According to DFT (PBE), O3-NaTiS2 in R-3m has an average volume per atom of 18.4 Å3/atom. In experiments on it, the volume is 17.87 Å³/atom (diffraction).
At the PET-OMat-S (machine-learned potential) level, Co2Sb2PS in Pm shows an average volume per atom of 17.0 Å3/atom.
According to r2SCAN+U, CsV₂F₇ in P2/c, monoclinic has an average volume per atom of 15.4 Å3/atom.
According to HSE06 hybrid DFT, PbSb2O6-type CaSb₂O₆ in P3̄1m, trigonal has an average volume per atom of 13.4 Å3/atom. In the lab, it shows a volume of 13.27 Å³/atom (294 K, diffraction).
At the DFT (PBEsol) level, Zr₆MoTe₂ in P6̄2m, hexagonal shows an average volume per atom of 21.2 Å3/atom.
According to r2SCAN meta-GGA, NaLi2AlH6 in R-3 has an average volume per atom of 9.1 Å3/atom.
At the DFT (PBE) level, rutile GeO₂ in P4₂/mnm, tetragonal shows an average volume per atom of 9.8 Å3/atom. In experiments on it, the volume is 9.26 Å³/atom (diffraction).
At the r2SCAN meta-GGA level, NaAuF₄ in P4/mcc, tetragonal shows an average volume per atom of 14.4 Å3/atom. In the lab, NaAuF4 (I4/mcm) shows a volume of 13.90 Å³/atom (diffraction).
At the r2SCAN meta-GGA level, BGaAs₂ in P4̄m2, tetragonal shows an average volume per atom of 18.0 Å3/atom.
According to r2SCAN meta-GGA, SrMg4Sn4 in P4/mmm has an average volume per atom of 26.1 Å3/atom.
At the r2SCAN meta-GGA level, AcWN3 in R3c shows an average volume per atom of 13.6 Å3/atom.
At the r2SCAN meta-GGA level, Mg₅CuAg₃ in P3̄1m, trigonal shows an average volume per atom of 17.8 Å3/atom.
According to DFT (PBE), K₂SiH₆ in Fm3̄m, cubic has an average volume per atom of 13.5 Å3/atom.
According to r2SCAN+rVV10, KAuPo in P6₃/mmc, hexagonal has an average volume per atom of 32.5 Å3/atom.
At the HSE06 hybrid DFT level, zavaritskite (BiOF) shows an average volume per atom of 14.5 Å3/atom. In the lab, it shows a volume of 14.57 Å³/atom (diffraction).
At the r2SCAN+rVV10 level, Hg₂UO₄ in R3̄m, rhombohedral shows an average volume per atom of 16.0 Å3/atom.